Computed values

1. Sc₂Ir₅InSi₂ (P4/mbm): r²SCAN CIELAB lightness L* 77, a* 1, CIELAB b* 7, chroma (C*_ab) 7
2. HfRuAl₂ (F4̄3m): PET-MAD-S 1.6 (machine-learned potential) atomic volume 15.7 Å³ per atom
3. NiCo₃Se₈ (C2/m): r2SCAN+rVV10 ε′(633 nm) 0.42, imaginary part of the dielectric function at 633 nm 17
4. alpha-PbO (P4/nmm), V_O: HSE (remark: further charges may be stable) (0/+2) transition level above the valence band 1.47 eV, (0/+2) transition level below the conduction band 0.49 eV
5. GaIrTeO₆ (P4₂nm): HSE net spin moment 0.00 μB/atom
6. TlZnPO₄ (P2₁): r²SCAN (remark: signs depend on the cell's orientation) Pockels tensor component r61 0.24 pm/V, Pockels tensor component r63 -0.06 pm/V
7. LaRh₂GaSi (I4mm): r²SCAN imaginary dielectric function ε_2 (interband only) at 0.5 eV 25, imaginary dielectric function ε_2 (interband only) at 0.75 eV 32, imaginary dielectric function ε_2 (interband only) at 1 eV 34, imaginary dielectric function ε_2 (interband only) at 1.25 eV 22, imaginary dielectric function ε_2 (interband only) at 1.5 eV 17, imaginary dielectric function ε_2 (interband only) at 2 eV 15
8. CuScSnS₃ (P2₁/m): r²SCAN m_e* at 27° from [101] 0.31 m₀, effective electron mass in the b direction 1.0 m₀, m_e* at 4° from [101̄] 3.9 m₀
9. Ba3Zn2Sb4 (C2/m): r2SCAN+rVV10 density of states at the Fermi energy including spin-orbit interaction 0.33 per eV per atom
10. CaMgSiO₄ (Pnma): r²SCAN (remark: elastically unstable) single-crystal elastic constant C11 226 GPa, single-crystal elastic constant C12 51.0 GPa, single-crystal elastic constant C13 77.4 GPa, single-crystal elastic constant C22 232 GPa, single-crystal elastic constant C23 73.7 GPa, single-crystal elastic constant C33 234 GPa
11. ScCuGe (P6₃mc): r²SCAN single-crystal elastic constant C11 224 GPa, single-crystal elastic constant C12 85.5 GPa, single-crystal elastic constant C13 54.2 GPa, single-crystal elastic constant C33 181 GPa, single-crystal elastic constant C44 84.0 GPa
12. Ca₂Ag₂IrO₆ (C2/m): r²SCAN ∂E_g/∂p 0.1 meV/GPa, calculated dE_g/d ln V 0.00 eV, calculated V(∂E_g^dir/∂V) 0.00 eV, d ln M/d ln V 0.09, bulk modulus 57.1 GPa
13. Ni₄Au₃ (I4/mmm): r²SCAN bulk modulus B 175 GPa
14. EuSnF₇ (P2₁), 119Sn Mössbauer parameters: r²SCAN δ(Sn) relative to CaSnO₃ or SnO₂ -0.38 mm/s, QS(Sn) 0.19 mm/s, Sn-site V_zz -2.04 ×10²¹ V/m², η of the EFG at Sn 0.86
15. bcc Fe (Im-3m): r²SCAN ΔV_ZP/V_static 0.58 % of volume, equilibrium volume at 300 K 11.92 Å³ per atom, crystal density (300 K) 7.78 g/cc, static bulk modulus B_0 176 GPa, inverse compressibility at 0 K 172 GPa, inverse compressibility at 300 K 168 GPa; vs lab value: volume = 11.84 Å³/atom (diffraction), density = 7.86 g/cm³ (pure), bulk modulus = 170 GPa (293 K)
16. LaPdSn₂ (Cmcm): BEEF-vdW near-Fermi-level density of states (DOS, window half-width ≈ 0.2 eV) 0.481 states/eV per atom
17. Y₆AuTe₃Se₂ (C2/m): r2SCAN+rVV10 imaginary dielectric function ε_2 (interband only) at 0.5 eV 30, imaginary dielectric function ε_2 (interband only) at 0.75 eV 28, imaginary dielectric function ε_2 (interband only) at 1 eV 23, imaginary dielectric function ε_2 (interband only) at 1.25 eV 17, imaginary dielectric function ε_2 (interband only) at 1.5 eV 12, imaginary dielectric function ε_2 (interband only) at 2 eV 7.8
18. LaAu₂Zn (Cmcm): r²SCAN imaginary dielectric function ε_2 (interband only) at 0.5 eV 93, imaginary dielectric function ε_2 (interband only) at 0.75 eV 61, imaginary dielectric function ε_2 (interband only) at 1 eV 45, imaginary dielectric function ε_2 (interband only) at 1.25 eV 27, imaginary dielectric function ε_2 (interband only) at 1.5 eV 17, imaginary dielectric function ε_2 (interband only) at 2 eV 12
19. La₂Pd₄CuSn₃ (P4̄m2): r²SCAN ρλ figure of merit along the worst transport axis 23.9 ×10⁻¹⁶ Ω m²
20. LaAgIn5 (P4/mmm): r2SCAN+rVV10 bulk modulus B 60 GPa
21. CaY₂Au₃ (P4/mmm): r²SCAN CIELAB lightness L* 73, a* 11, CIELAB b* 20, chroma (C*_ab) 23
22. Y₂Zn₃Sn₃ (Pmmm): r²SCAN ρλ figure of merit along the worst transport axis 16.6 ×10⁻¹⁶ Ω m²
23. Pd2CuIn (P4/mmm): OFR2 near-Fermi-level density of states (DOS, window half-width ≈ 0.2 eV) 0.235 states/eV per atom, average Fermi velocity 6.502 10⁵ m/s
24. Zn₂AuInO₄ (R3m): r²SCAN atomic volume 13.2 Å³ per atom
25. CsRbK₂Na₄Se₄ (I4mm): PET-OMat-S (machine-learned potential) enthalpy of formation -1.09 eV per atom
26. Li₃P₇ (P2₁2₁2₁), Se_P, site at 0.03 0.93 0.23, multiplicity 4, Wyckoff letter a: r2SCAN with HSE06 band edges (0/+1) donor level above the valence band 1.46 eV, (0/+1) donor level below the conduction band 1.08 eV, (-1/0) acceptor level above the valence band 1.50 eV, (-1/0) acceptor level below the conduction band 1.04 eV
27. ZnBeSi₂N₄ (I4̄): r²SCAN root-mean-square displacement of Zn along one axis at 298 K 0.061 Å, root-mean-square displacement of Be along one axis at 298 K 0.070 Å, root-mean-square displacement of Si along one axis at 298 K 0.050 Å, root-mean-square displacement of N along one axis at 298 K 0.057 Å
28. Fr₂Zn₃F₈ (C2/m): r²SCAN effective hole mass along the crystallographic c axis 3.8 m₀, hole effective mass along [010] 11 m₀
29. (100)-oriented LaPtAuSi₂ surface (P4/nmm), t_film = 8.6 Å: r²SCAN surface energy σ 1.36 J m-2
30. H₄MnO₂Cl₂ (C2/m), under uniaxial strain of +3% in the [001] direction: mBJ (remark: not the ground state; doubtful) directional harmonic mean hole mass ⟨1/m_h*⟩⁻¹ 2.774 m₀
31. K₃SrAc₂O₆ (C2/m): r²SCAN plasma energy ħω_p 0.66 eV, root-mean-square Fermi velocity 0.86 ×10⁵ m/s, resistivity–mean free path product (ρλ) 108 ×10⁻¹⁶ Ω m², minimum unscreened plasma frequency 0.35 eV, maximum Drude plasma frequency 1.03 eV, resistivity × MFP along the best axis 49.7 ×10⁻¹⁶ Ω m²
32. RbUF₅ (P2₁/c): HSE largest magnitude of the magnetisation integrated over one U-centred atomic sphere 1.66 Bohr magnetons